According to DFT-HSE06, Na2CuAs in Cmcm (-1% uniaxial strain along [001]) has a volume per atom of 21 Å3/atom. At the DFT-r2SCAN level, Y$_{3}$Ga$_{2}$Al$_{7}$ in #65 shows a volume per atom of 20 Å3/atom. According to DFT-PBEsol, NaScGeBr$_{3}$Cl$_{3}$ in #1 has a volume per atom of 27 Å3/atom. At the MACE-MPA-0+D3(BJ) (machine-learned potential) level, CsRbH$_{4}$P$_{2}$ in #6 (remark: doubtful: it relaxed to a cell whose proportions differ from the given one's by over 8%) shows a volume per atom of 22 Å3/atom. According to DFT-PBEsol, In$_{3}$GaP$_{3}$As in #6 (at a pressure of 6 GPa) has a volume per atom of 23 Å3/atom. According to DFT-r2SCAN, Y$_{4}$ScMg$_{3}$ in #123 has a volume per atom of 28 Å3/atom. According to PET-OMat-S (machine-learned potential), LaPtGa$_{3}$ in #107 has a volume per atom of 20 Å3/atom. At the r2SCAN+U level, a disordered solid solution of LaV$_{0.25}$Rh$_{0.75}$O$_{3}$ in #62 shows a volume per atom of 12 Å3/atom. At the DFT-r2SCAN level, MgZn4Ga2 in P-1 shows a volume per atom of 16 Å3/atom. According to r2SCAN+rVV10, Cu2HgI3Cl in Cm has a volume per atom of 30 Å3/atom. According to DFT-r2SCAN, La$_{2}$Pd$_{3}$Sn$_{5}$ in #72 has a volume per atom of 24 Å3/atom. According to DFT (LDA), magnesium monoxide in #225 has a volume per atom of 9 Å3/atom. In experiments on it, the volume is 9.34 Å³/atom (diffraction). At the r2SCAN+rVV10 level, GeIrS in #14 shows a volume per atom of 16 Å3/atom. At the DFT-r2SCAN level, Cu$_{4}$MnS$_{4}$ in #121 shows a volume per atom of 17 Å3/atom. At the AM05 level, PtCoO$_{2}$ in #166 (+1.5% strain applied along the [0001] axis) shows a volume per atom of 10 Å3/atom. According to TPSS, Rb$_{2}$Mg$_{2}$PSb in #99 has a volume per atom of 31 Å3/atom. According to DFT-r2SCAN, TiV$_{2}$Re$_{3}$ in #123 has a volume per atom of 14 Å3/atom. According to DFT-r2SCAN, Cr3B4 in Immm (at 12 GPa) has a volume per atom of 8 Å3/atom. In experiments on Cr3B4 (Immm) at ambient pressure, the volume is 8.20 Å³/atom (diffraction). At the DFT-r2SCAN level, SrPtAl$_{3}$ in #62 shows a volume per atom of 20 Å3/atom. According to DFT-r2SCAN, Sn$_{7}$Se$_{5}$Te$_{2}$ in #166 has a volume per atom of 29 Å3/atom. At the r2SCAN+rVV10 level, LuNiBC in #129 shows a volume per atom of 11 Å3/atom. According to DFT-r2SCAN, AlCl3 in R-3c has a volume per atom of 20 Å3/atom. Measurements on AlCl3 (C2/m) find a volume of 22.09 Å³/atom (diffraction). At the r2SCAN+U level, beta'-Mo$_{9}$O$_{26}$ shows a volume per atom of 14 Å3/atom. Experiment gives Mo9O26 (P2/c) a volume of 13.86 Å³/atom (diffraction). According to rev-vdW-DF2, c-trizirconium tetranitride has a volume per atom of 11 Å3/atom. Measurements on Zr3N4 (I-43d) find a volume of 10.94 Å³/atom (diffraction). At the DFT-r2SCAN level, Ni$_{2}$FeGe in #123 shows a volume per atom of 12 Å3/atom. According to HSE06+D3, zinc telluride in #160 has a volume per atom of 28 Å3/atom. When ZnTe (F-43m) is measured, the volume is 28.08 Å³/atom (diffraction). At the r2SCAN+rVV10 level, Ag$_{3}$Ga$_{2}$P$_{3}$ in #1 shows a volume per atom of 19 Å3/atom. According to DFT-r2SCAN, Y2Ni2B2CN in P4mm has a volume per atom of 12 Å3/atom. At the DFT-r2SCAN level, Cr$_{2}$CoNi in #47 shows a volume per atom of 12 Å3/atom. At the DFT-PBEsol level, VMnIrNi in Pmmm (-2% uniaxial strain along [100]) (remark: doubtful) shows a volume per atom of 12 Å3/atom. At the DFT-r2SCAN level, Ti$_{4}$MoCo$_{3}$ in #123 shows a volume per atom of 14 Å3/atom. At the DFT-r2SCAN level, AgCuAlGaSe$_{2}$Te$_{2}$ in #3 (superlattice, 2/2 stacking) shows a volume per atom of 26 Å3/atom.